| Formula | Symmetry | measured | Functional | Volume [Å³ per atom] |
|---|---|---|---|---|
| Cu16NiGa15Se24S8 | P1 | - | r2SCAN | 21 |
| Hf2ZrTiO8 | Pmm2 | - | MACE-MPA-0 (machine-learned potential) | 20 |
| HgSe | Pmn2_1 | HgSe (F-43m): volume 28.07 Å³/atom (diffraction) | PET-OMAD-S (machine-learned potential) | 26 |
| CaTiNiAs2 | I-4m2 | - | PET-OMat-S (machine-learned potential) | 19 |
| Li2Ba2CeO5 | C2/m | - | r2SCAN | 15 |
| Ti2NbV3N6 | R3 | - | PBEsol | 9 |
| CaMg30CrO32 | P4/mmm | - | r2SCAN+U | 10 |
| Ba2Ag2USe5 | C2/m | - | r2SCAN+rVV10 | 28 |